Computed values

Compound  Space group  Case  Functional  Remark  Result  experimental value
BiZnSr₂N  P4/mmm, #123  -  r2SCAN meta-GGA  -  L* value 65; a* 2; b* value -5; CIELAB chroma 6  -
Al₂B₂N₃As  P3m1, #156  -  PET-OMAD-S (machine-learned potential)  doubtful: it includes the strain energy of another functional's geometry  formation energy -0.34 eV/atom  -
Ti₄₅Se₁₆  C2/m, #12  -  r2SCAN meta-GGA  -  density of states at the Fermi level 0.71 per eV per atom  -
Ag3GeS4  I-42m  -  DFT (PBEsol)  -  N(E) within ~0.4 eV of EF 0.509 states/eV per atom  -
Pd₃Ta₂S₈  Pbam, #55  -  r2SCAN meta-GGA  -  one-dimensional r.m.s. amplitude of vibration of palladium atoms at 298 K 0.087 Å; one-dimensional r.m.s. amplitude of vibration of tantalum atoms at 298 K 0.079 Å; one-dimensional r.m.s. amplitude of vibration of sulfur atoms at 298 K 0.091 Å  -
Pd4Al3  R-3  -  r2SCAN meta-GGA  -  real part of the relative permittivity at 633 nm -8.8; dielectric loss factor ε″ at 633 nm wavelength 6.8  -
MgZnSiGeO6  Cm  -  rigid-ion Morse (force field)  -  highest Γ-point phonon frequency of the simulation cell 882.2 cm-1  -
AlSc₃  P6₃/mmc, #194  -  r2SCAN meta-GGA  -  magnetic moment 0.41 Bohr magnetons per atom  -
ADP (NH₆PO₄)  I-42d, #122  -  r2SCAN+rVV10  -  volume per atom 8.4 Å³/atom  NH6PO4 (P212121): volume = 8.85 Å³/atom (diffraction)
SnAgNaSe₃  P2₁/m, #11  -  r2SCAN+rVV10  -  nearest-neighbour bond length d(Ag–Se) 2.62 Å; nearest-neighbour bond length d(Sn–Se) 2.63 Å; nearest-neighbour bond length d(Na–Se) 2.85 Å  -
K2NpI6  R-3  -  r2SCAN+rVV10  -  me* (DOS) 10 mₑ; effective density of states in the conduction band at 300 K 8.2e+20 cm^-3; splitting between the lowest CB and the next like-spin CB 0.00 eV; effective mass of a hole (m*h) 9.5 mₑ; density-of-states mass md* for holes 12 mₑ; valence band effective density of states Nv at 300 K 1.1e+21 cm^-3  -
(110) In₂TeS₄ surface  I4/m, #87  top layer half a layer of Te, then S, from the bulk band edges  HSE06 hybrid DFT  -  surface electron affinity (EA) 3.68 eV  -